DFT results

[r2SCAN meta-GGA] GdY3O6(111) surface in Ia-3, #206: surface IP = 5.5 eV
[r²SCAN+rVV10] MgZnTeSe(11-20) surface in R3m, #160: surface IP = 5.7 eV
[r2SCAN meta-GGA] Y2Mo4O15(100) surface in P2_1/c, #14, outermost layer a half layer of O, subsurface O and MoO, from the bulk band edges: surface IP = 8.8 eV
[r²SCAN+rVV10] Ga2As2Te5(001) surface in C2/m, #12: surface IP = 4.6 eV
[r2SCAN meta-GGA] AgRu(SO4)2 in C2/m, (001) surface: surface IP = 5.0 eV
[DFT (PBEsol)] Mg2SeI2, neutral Se vacancy (V(Se)) in a sheet, supercell of 35 atoms: IP = 4.8 eV
[HSE06 hybrid DFT] Ba5Nb2O10 in Cmc21, (110) surface, ending in half a plane of Ba4O2 over O, from the bulk band edges: surface IP = 4.3 eV
[optB88-vdW] SnO2, sheet: IP = 8.9 eV
[HSE06 hybrid DFT] Fr2Te3 in Cmc21, (110) surface, 20.8 Å film: surface IP = 4.4 eV
[r2SCAN meta-GGA] spinel Sn3N4(100) surface, outermost layer a half layer of Sn, subsurface 2 N, from the bulk band edges: surface IP = 5.7 eV [lab value: Sn3N4 (Fd-3m): surface ionisation energy = 5.9 eV (film)]
[r2SCAN meta-GGA] Y3Au3Sb4 in I-43d, (110) surface: surface IP = 4.6 eV
[HSE06 hybrid DFT] LiNbF6 in R-3, (10-14) surface, ending in half a plane of F over half a plane of F and LiNbF2, from the bulk band edges: surface IP = 12.0 eV
[r2SCAN meta-GGA] KH2PO4 in Fdd2, (100) surface, ending in O over HO, from the bulk band edges: surface IP = 7.8 eV
[HSE06 hybrid DFT] KMnO4(100) surface in Pnma, #62, outermost layer O, subsurface Mn, 2 O and KO, from the bulk band edges: surface IP = 9.4 eV
[HSE06 hybrid DFT] CdZn3O4(010) surface in Pmn2_1, #31, outermost layer Zn2O2, subsurface O, from the bulk band edges: surface IP = 7.1 eV
[r2SCAN meta-GGA] Cu2CdSiSe3S in Cm, (010) surface, ending in Cu over Se, from the bulk band edges: surface IP = 5.4 eV
[r2SCAN meta-GGA] In6P2As3Sb(110) surface in P2/m, #10, slab thickness = 10.3 Å: surface IP = 4.4 eV
[HLE17] In2TeS4(100) surface in I4/m, #87, slab thickness = 14.5 Å: surface IP = 7.5 eV
[HSE06 hybrid DFT] Sr3NiScO6(11-1) surface in C2/c, #15, outermost layer 2 Sr, subsurface O, from the bulk band edges: surface IP = 3.8 eV
[r²SCAN+rVV10] SrAg2SiSe4(011) surface in I222, #23, outermost layer a half layer of Sr, subsurface Se, from the bulk band edges: surface IP = 3.2 eV
[r2SCAN meta-GGA] MgHf2O5 in Cmcm, (001) surface, 10.4 Å film: surface IP = 5.6 eV
[r2SCAN meta-GGA] Tl2Te3 in C2/c, (10-1) surface: surface IP = 4.8 eV
[r2SCAN meta-GGA] CuPO3F in P-1, (111) surface, ending in OF over Cu, from the bulk band edges: surface IP = 7.2 eV
[HSE06 hybrid DFT] MgAl2Te4 in I-4, (001) surface, ending in half a plane of Al over 2 Te, from the bulk band edges: surface IP = 7.0 eV